Calculated properties

Au₂GaGe (gold gallium germanide) (space group R3m, No. 160) by DFT (r2SCAN) => formation energy 0.03 eV/atom
ScRbO₂ (scandium rubidium oxide) (space group R-3m, No. 166) by DFT (r2SCAN) => formation energy -2.68 eV/atom
intermetallic ScNiAl (space group P6₃/mmc, No. 194) by DFT-PBEsol => formation energy -0.56 eV/atom
MgNiGe (magnesium nickel germanide) (space group P4/nmm, No. 129) by DFT-PBEsol => formation energy -0.37 eV/atom
Mo1 O8 Pb2 S1 (space group I-4, No. 82) by r2SCAN+rVV10 => formation energy -1.79 eV/atom
Au2P2Se3S (space group P1) by BEEF-vdW => formation energy -0.03 eV/atom
Zr2IrPtSi2 (space group Pmn21) by PET-OMAD-S (machine-learned potential) => formation energy -1.20 eV/atom
Mg3HfPd4 (space group I4/mmm) by DFT (r2SCAN) => formation energy -0.71 eV/atom
intermetallic PdCu₅ (space group P-62m, No. 189) by RPA@r2SCAN => formation energy -0.08 eV/atom
intermetallic Zn₃Al₂ (space group I4/mmm, No. 139) by DFT-PBEsol => formation energy 0.02 eV/atom
Cl4 Np1 O2 Rb2 (space group C2/m, No. 12) by r2SCAN+U => formation energy -2.34 eV/atom
InScGaY2N5 (space group Cm) by DFT-PBEsol => formation energy -0.99 eV/atom
RuW17Se36 (space group Amm2) by HSE06+D3 => formation energy -0.60 eV/atom
TiTaV₂Ge₂ (titanium tantalum vanadium germanide) (space group P4mm, No. 99) by RPA@r2SCAN => formation energy -0.52 eV/atom
goethite (iron(III) oxyhydroxide) (space group Pnma, No. 62) by r2SCAN+rVV10 => formation energy -1.48 eV/atom; vs expt.: formation enthalpy -133.6 kcal/mol (α, goethite)
Ga2B2As3Sb (space group R3m) by hybrid DFT (HSE06) => formation energy -0.04 eV/atom
KScTe2 (space group R-3m) by AM05 => formation energy -1.22 eV/atom
Ca₂AgAs (calcium silver arsenide) (space group Fm-3m, No. 225) by DFT-PBEsol => formation energy -0.73 eV/atom
intermetallic VMo (space group Cmmm, No. 65) by DFT (r2SCAN) => formation energy -0.10 eV/atom
ordered Cr₄Al₀.₅In₀.₅ (space group P-1, No. 2) by DFT-PBEsol (remark: not the ground state; doubtful: it relaxed to a cell whose proportions differ from the given one's by over 8%) => formation energy 0.12 eV/atom
intermetallic PtCu₃ (space group P6₃/mmc, No. 194) by TM (remark: doubtful: it includes the strain energy of another functional's geometry) => formation energy -0.11 eV/atom; vs expt.: PtCu3 (Pm-3m): formation enthalpy -43.2 kJ/mol, or -0.112 eV per atom
intermetallic MnNi₃ (space group Cmmm, No. 65) by DFT (r2SCAN) => formation energy -0.11 eV/atom
indium monophosphide by vdW-DF-cx => formation energy -0.18 eV/atom; vs expt.: formation enthalpy -88.7 kJ/mol (298 K)
ordered SnS₀.₂₅Se₀.₅Te₀.₂₅ (space group Cmmm, No. 65) by SevenNet-0 (machine-learned potential) => formation energy -0.40 eV/atom